Experimental results

La3Nb2N6 (I4/mmm, Z = 2, 155 K, diffraction) by measurement -> volume of the conventional unit cell 333.8 Å³
C11H8ClN3O (P-1, 48 atoms per cell, 120 K, diffraction) by measurement -> volume of the conventional unit cell 500.1 Å³
LuFe4P12 (filled skutterudite, Im-3, Z = 2) by measurement -> volume of the conventional unit cell 470.4 Å³
Sr2PbGe2 (Cmmm, 10 atoms per cell, single crystal, single-crystal XRD) by measurement -> volume of the conventional unit cell 287.5 Å³